First-principles data

| Crystal | Space group | System | Method | Result | experimental value |
|---|---|---|---|---|---|
| θ-tantalum nitride | P-6m2 | - | DFT-r2SCAN | compression modulus 361 GPa | bulk modulus = 351 GPa (powder, in situ high-pressure X-ray diffraction) |
| WMn2Ni9 | P4/mmm | - | DFT-r2SCAN | abs(m_spin) on Mn (SOC) 3.67 Bohr magnetons | - |
| HfZr2Ni2 | C2/m | (2 0 -3) surface plane, without spin polarization | DFT-r2SCAN | work function Φ 3.31 eV | - |
| K2NaFeO3 | Cmme | (1 0 1) surface plane, KFe termination above 2 O, from the bulk band edges | r2SCAN+U | CBM depth below vacuum 0.49 eV | - |
| Sr3IrIn3 | C2/m | - | DFT-r2SCAN | distance between the nearest iridium and indium atoms 2.71 Å; nearest-neighbour In–In distance 3.07 Å; distance between the nearest strontium and iridium atoms 3.20 Å; distance between the nearest strontium and indium atoms 3.39 Å | - |
| LiGeTaO5 | P21/c | - | r2SCAN + spin-orbit coupling | valence-band spin-splitting energy 0.00 meV; spin-splitting parameter α of the valence band 0.00 eV Å; CB spin splitting 0.00 meV; conduction-band spin-splitting constant α 0.00 eV Å | - |
| LaMnSbO6 | P312 | 300 K | r2SCAN+U | median free path ℓ of the phonons that carry heat 30 nm; median v_g (heat carriers) 2.9 km s⁻¹; median phonon scattering time for heat-carrying modes 10 ps | - |
| Mg6TiSe8 | Fm-3m | - | DFT-PBEsol | effective mass of electrons 1.02 m0 | - |